Simulation summary

We ran r²SCAN+U on K2NiO2 (I4/mmm, no. 139) and found that its average on-site plus induced spin moment μs per Ni is 2 μ_B.
When mobile holes (h⁺) in melilite-type Ba2ZnGe2OS6 is calculated with r²SCAN + SOC, the peak thermoelectric power factor per relaxation time at 300 K is 13 ×10¹⁰ W/(m K² s).
We ran r2SCAN meta-GGA on NiPd4In (C2/m, no. 12) and found that its 44 component of the elastic stiffness tensor in Voigt notation is 41.5 GPa, its 55 component of the elastic stiffness tensor in Voigt notation is 43.7 GPa, its 66 component of the elastic stiffness tensor in Voigt notation is 53.7 GPa, its 15 component of the elastic stiffness tensor in Voigt notation is 21.5 GPa, its 25 component of the elastic stiffness tensor in Voigt notation is -30.0 GPa and its 35 component of the elastic stiffness tensor in Voigt notation is -2.7 GPa.
We ran r²SCAN+rVV10 on CsInThCl6 (P-31c) and found that its electron occupation of the 5p subshell per cesium atom is 6.0, its centre of gravity of the occupied Cs 5p states with respect to the top of the valence band is -6.94 eV, its electron occupation of the 5s subshell per indium atom is 2.0, its centre of gravity of the occupied In 5s states with respect to the top of the valence band is -1.49 eV, its electron occupation of the 5p subshell per indium atom is 0.7 and its electron occupation of the 6d subshell per thorium atom is 2.0.
We ran r2SCAN meta-GGA on the (110) surface of NiZn4 (I4/m) (ending in Zn over Zn and Ni) and found that its E_surf is 1.28 J/m2.
We ran r2SCAN meta-GGA on a hole trapped by its own lattice distortion in β-LiAsSe2 (remark: no self-trapped carrier was found) and found that its trapping energy is 0.00 eV.
We ran r2SCAN meta-GGA on CoPt8 (I4/mmm, no. 139) and found that its average on-site force constant of Co is 103 N/m and its average on-site force constant of Pt is 191 N/m.
When CoP2O7 (P-1, no. 2) is calculated with r²SCAN+U shifted to the HSE06 gap, the calculated onset energy in excess of the band gap Eg is 0.09 eV, the direct absorption onset at α = 10 μm⁻¹ is 2.59 eV, the α_dir(589 nm) is 0.00 per μm and the photovoltaic efficiency limit of a 0.5 μm film from direct optical transitions is 14.5 %.
We ran r2SCAN meta-GGA on Zn2In3 (P6_3/mmc, no. 194) and found that its Re(ε) at 633 nm is -34 and its imaginary dielectric function ε2(633 nm) is 22.
When MgZr2Pt9 (P4/mmm, no. 123) is calculated with r2SCAN meta-GGA, the Zr-4d N(EF) per eV per Zr atom is 0.16 and the Pt-5d N(EF) per eV per Pt atom is 0.60.
We ran r²SCAN+rVV10 on CsBa2YI8 (P2/m, no. 10) and found that its mean Bader effective charge QB of Cs is 0.82 e, its mean Bader effective charge QB of Ba is 1.53 e, its mean Bader effective charge QB of Y is 2.00 e and its mean Bader effective charge QB of I is -0.74 e.
We ran r2SCAN meta-GGA on Al3B2As5 (R3m, no. 160) and found that its calculated Eg^dir is 0.758 eV.
When HfB2O5 (P21/c) is calculated with r2SCAN meta-GGA, the K0 is 240 GPa. When it is measured, the bulk modulus is 223 GPa (single crystal, synchrotron single-crystal X-ray diffraction in a diamond anvil cell).
We ran r²SCAN+rVV10 with HSE06 band edges on a Te vacancy defect in ordered Mg0.5Cd0.5Te (P3m1, no. 156) (under growth conditions most conducive to the defect, on the 1a site at (0, 0, 0.63)) (remark: further charges may be stable) and found that its formation energy with the Fermi level at midgap is 1.79 eV.
We ran r2SCAN meta-GGA on PuOsB4 (1 1 0) (Cmmm, no. 65) (top layer 2 B, then Pu) and found that its sphere-integrated magnetisation of the outermost plutonium atoms is 4.49 μ_B.
We ran r2SCAN meta-GGA on Yb4OCl6 (P6_3mc, no. 186) and found that its principal component of the electric field gradient at the oxygen site is 0.29 ×10²¹ V/m², its EFG asymmetry (O) is 0.00, its O quadrupolar coupling constant CQ (absolute value) is 0.181 MHz and its highest NQR transition frequency for O is 0.054 MHz.
When Sc2W3O12 (Pbcn, no. 60) is calculated with r2SCAN meta-GGA, the vibrational Helmholtz free energy at 50 K is 71 meV per atom, the vibrational Helmholtz free energy at 100 K is 68 meV per atom, the vibrational Helmholtz free energy at 200 K is 56 meV per atom, the vibrational Helmholtz free energy at 298 K is 36 meV per atom, the vibrational Helmholtz free energy at 600 K is -61 meV per atom and the vibrational Helmholtz free energy at 1000 K is -242 meV per atom.
We ran DFT-LDA on NaCd2InS4 (I-42m) (on the lattice of AgCd2InS4) and found that its calculated Eg^dir is 1.456 eV.
We ran r2SCAN meta-GGA on C10H13ClN4O (Cc) and found that its r²SCAN bandgap excluding SOC is 3.20 eV.
When SrLa3Mn4O12 (Im-3m, no. 229) is calculated with r²SCAN+U, the unscreened Drude ħω_p is 3.45 eV, the lowest plasmon energy ħω_pl is 10.79 eV, the percentage of solar radiation absorbed by an opaque slab is 68 %, the visible light transmission (VLT) through a 10 nm film is 78 % and the average interband ε₂ between 800 and 2500 nm is 2.9.
We ran HSE06 hybrid DFT on PrP5O14 (P2_1/c, no. 14) (remark: 4f levels left out) and found that its calculated minimum direct energy gap is 7.53 eV.
We ran r2SCAN meta-GGA on Mg4AuGe (P4/mmm, no. 123) and found that its Mg–Au nearest-neighbor distance is 2.76 angstrom and its Mg–Ge nearest-neighbor distance is 2.77 angstrom.
We ran r2SCAN meta-GGA on La3Cu3Au (Imm2, no. 44) and found that its La-5d N(EF) per eV per La atom is 1.13, its La-4f N(EF) per eV per La atom is 0.11, its Cu-3d N(EF) per eV per Cu atom is 0.066 and its Au-5d N(EF) per eV per Au atom is 0.059.
When PrOs2 (P6_3/mmc, no. 194) is calculated with r2SCAN meta-GGA, the ⟨V_Bader⟩(Pr) is 17.6 Å3 and the ⟨V_Bader⟩(Os) is 19.7 Å3.
When Fe2ScF9 (P-3m1) is calculated with r²SCAN+U, the convex hull distance ΔE_hull is 12 meV per atom and the mass density is 3.02 g/cm³.
We ran GGA-PBEsol on Ta3HfO8 (Cmmm, no. 65) and found that its mean atomic volume is 10.3 A^3/atom.
When Sn3S4 (R-3m, no. 166) is calculated with r²SCAN+rVV10, the 11 component of the elastic stiffness tensor in Voigt notation is 86.6 GPa, the 12 component of the elastic stiffness tensor in Voigt notation is 26.8 GPa, the 13 component of the elastic stiffness tensor in Voigt notation is 28.5 GPa, the 33 component of the elastic stiffness tensor in Voigt notation is 48.3 GPa, the 44 component of the elastic stiffness tensor in Voigt notation is 11.3 GPa and the 14 component of the elastic stiffness tensor in Voigt notation is 0.8 GPa.
We ran r²SCAN and r²SCAN+rVV10 on Cd(C2H6OS)2(SCN)2 (P-1, no. 2) and found that its ε(0) is 4.5.
We ran r2SCAN meta-GGA on Zr3Mo2Co2Si2 (P2_1/m, no. 11) and found that its net magnetization is 0.00 μB/atom.
When LaPdZnSi2 (I-4m2, no. 119) is calculated with r2SCAN meta-GGA, the mean atomic volume is 18.2 A^3/atom.
We ran r2SCAN meta-GGA on RbNpV2O8 (C2/m) and found that its density of states effective mass for electrons is 2.1 m0, its NC (300 K) is 7.8e+19 per cm³, its energy offset of the next same-spin conduction band is 0.21 eV, its energy separation to the opposite-spin conduction band minimum is 0.66 eV, its mh* is 42 m0 and its mh* (DOS) is 15 m0.
We ran r²SCAN+rVV10 on rhombohedral Ni3S2(01-12) on rhombohedral RbIO3(11-20) (remark: this method failed a lab check: work of separation) and found that its work of separation (WoS) is 0.49 J/m2.